First-principles data

As measured, BaSi (Cmcm) has a formation enthalpy of -100 kJ/mol (by Knudsen effusion). Within r2SCAN+rVV10, BaSi in #63 is found to have a formation energy of -0.56 eV per atom.
In experiments on HfSiO4 (I41/amd), the formation enthalpy is -2050.6 kJ/mol (hafnon (zircon structure), 298 K, drop solution calorimetry). zircon-type HfSiO4 was studied in HSE06 hybrid DFT, where its formation energy equals -3.31 eV per atom.
Within r2SCAN+U, CaUF6 in P21/m is found to have a formation energy of -4.14 eV per atom.
YRe2B2 in #70 (spin-unpolarized) was studied in r2SCAN meta-GGA, where its formation energy equals -0.32 eV per atom.